Calculated properties

Ba1 Cl5 Cs1 Li2 (P4/mmm) by r2SCAN+rVV10 -> enthalpy of formation -2.5 eV per atom
O3-NaScO2 (R-3m) by PBEsol (remark: doubtful) -> m_e* 1.11 m_e
ordered CuI0.25Cl0.75 (P-43m) by PET-OMAD-S (machine-learned potential) -> transverse elastic wave velocity in the polycrystal 1.542 km s⁻¹, Debye temperature derived from elastic moduli 190.6 K
Ir1 S2 (P4_2/mnm) by MS2 (remark: doubtful: it includes the strain energy of another functional's geometry) -> enthalpy of formation -0.1 eV per atom [observed: Ir1 S2 (Pnma): formation enthalpy -140 kJ/mol (298 K, thermochemical tables)]